Computed values

Crystal, Symmetry, System, Method, Result, measured
tetragonal Ag3Te2, #113, -, r2SCAN+rVV10, bulk elastic modulus 50 GPa, -
orthorhombic Be2CdSe3, #43, -, DFT-r2SCAN, a-axis hole effective mass 0.39 m_e; effective mass of holes in the c direction 0.82 m_e; hole effective mass along b 3.1 m_e, -
orthorhombic Rh4MgSr2Ge3, #21, "Bi_Ge (4-fold site), substitution level 1/9", r2SCAN+SOC, DOS near E_F (about ±0.4 eV) 0.420 states/eV per atom, -
orthorhombic iron disulfide, -, Cl_S, r2SCAN with HSE06 band edges, ZPL position for hole capture by a center of charge 0 1.14 eV; Franck-Condon shift d_FC for capture of a hole by a center of charge 0 0.16 eV; mean phonon energy E_ph for capture of a hole by the 0 charge state 39 meV; lower-bound Huang-Rhys factor for capture of a hole by the defect with charge 0 4.1; classical nonradiative hole-trapping barrier (defect charge 0 before capture) 1.50 eV; luminescence band maximum for radiative capture of a hole by the defect with charge 0 0.98 eV, -
triclinic C12H44N4O16P4, #2, -, r2SCAN+rVV10, minimum hydrogen–oxygen bond distance d_min 0.97 angstrom; minimum hydrogen–nitrogen bond distance d_min 1.05 angstrom; minimum carbon–hydrogen bond distance d_min 1.08 angstrom; minimum phosphorus–oxygen bond distance d_min 1.48 angstrom, -
orthorhombic CuPtY, #63, -, DFT-r2SCAN, worst-axis ρ_0λ 26.1 ×10⁻¹⁶ Ω m², -
cubic RuCaSr2O6, #225, -, DFT-r2SCAN, mean-field estimate of the ordering temperature 239 K; Θ_CW 239 K; magnon band width 113 meV, -
hexagonal In3Ir2RhY3, #189, -, DFT-r2SCAN, bulk elastic modulus 115 GPa, -
orthorhombic Co2W, #63, -, MS-B86bl, DOS near E_F (about ±0.2 eV) 0.999 states/eV per atom, -
C26H22Cu3N8O10, P-1, -, r2SCAN+rVV10, opposite-spin valence band edge below the VBM 0.00 eV; spin splitting between the conduction band edges 0.26 eV, -
Cu4CoS4, I-42m, -, DFT-r2SCAN, S NQCC (absolute value) 6.93 MHz; highest nuclear quadrupole resonance frequency of sulfur 3.48 MHz, -
triclinic C6H3CsN2O6, #2, electrons, HSE06+SOC, thermoelectric power at 300 K and a carrier density of 1e+18 cm⁻³ -660 μV/K; thermoelectric power at 300 K and a carrier density of 1e+19 cm⁻³ -462 μV/K; thermoelectric power at 300 K and a carrier density of 1e+20 cm⁻³ -267 μV/K; thermoelectric power at 300 K and a carrier density of 1e+21 cm⁻³ -87 μV/K, -
rhombohedral Pt12CaB6, #166, -, DFT-r2SCAN, CIELAB lightness 77; CIE 1976 a* coordinate 0.00; CIELAB b* 3; CIELAB chroma 3, -
tetragonal ZnCu2Ba3, #123, -, DFT-r2SCAN, worst-axis ρ_0λ 17.1 ×10⁻¹⁶ Ω m², -
rhombohedral RhIn3K3O8, #166, -, DFT-r2SCAN, calculated band-gap energy 0.19 eV, -
A15 AuV3, #223, (111) in-plane biaxial strain of -0.75%, DFT-r2SCAN, mean atomic volume 14.1 Å3/atom, unstrained AuV3 (Pm-3m): volume 15.57 Å³/atom (diffraction)
tetragonal AlFe3Ti2, #123, -, DFT-r2SCAN, "ħω_p (intraband, unscreened) 4.04 eV; lowest bare plasma energy over all polarisations 3.63 eV; energy of the lowest-lying plasmon 17.14 eV; α_s (opaque sample) 47 %; VLT (10 nm film) 14 %; spectral extent of optical hyperbolicity 0.00 eV", -
cubic Zn4K3F12, #229, -, DFT-r2SCAN, density of states at the Fermi energy 0.31 per eV per atom, -
hexagonal PtTi6As2, #189, -, DFT-r2SCAN, mean Bader atomic volume of titanium 11.9 Å^3; mean Bader atomic volume of platinum 26.7 Å^3; mean Bader atomic volume of arsenic 24.1 Å^3, -
tetragonal ZnCdSe2, #122, "neutral Se_i, 32-atom supercell, referenced to the pure elements", DFT-PBEsol, ΔE_f 1.77 eV, -
monoclinic Pt2BaS4, #11, -, DFT-r2SCAN, r.m.s. amplitude of vibration of sulfur parallel to the a axis at 298 K 0.095 angstrom; b-axis RMS displacement of S at 298 K 0.097 angstrom; r.m.s. amplitude of thermal vibration of S along the c-axis at T = 298 K 0.103 angstrom, -
hexagonal TiHS, #187, "double counting: fixed, bands: r2scan, kelvin: 600", r2SCAN+DMFT at 600 K with a fixed double counting, relative DMFT spectral weight of the magnetic ions at the poorer gap edge (taken as 0 for no gap or a gap set by a wide band) 0.00 %, -
orthorhombic VMnMgS4, #44, -, DFT-r2SCAN, worst-axis ρ_0λ 71.3 ×10⁻¹⁶ Ω m²; transport spin polarization 100 %, -
monoclinic ZnRh2Ba2, #15, -, DFT-PBEsol, ΔE_f -0.24 eV/atom, -